Calculated properties

In the lab, unstrained CrPt3 (Pm-3m) shows an ordered moment of 2.88 μB (for Cr, polarized neutron diffraction). Within PBEsol, L12 CrPt₃ (Pm3̄m) (+2.25% biaxial (110) strain at constant perpendicular cell length) is found to have a D(E) averaged from about 0.2 eV below to about 0.2 eV above E_F of 1.278 states/eV per atom, a mean Fermi velocity ⟨v_F⟩ of 2.822 10⁵ m/s, a spin polarisation near the Fermi level of 57.74 %, a maximum site-projected spin moment of 2.768 Bohr magnetons, an energy difference ΔE with respect to the unstrained lattice of 26.25 meV per atom and an average in-plane normal stress (+ tensile, − compressive) of 12.09 GPa.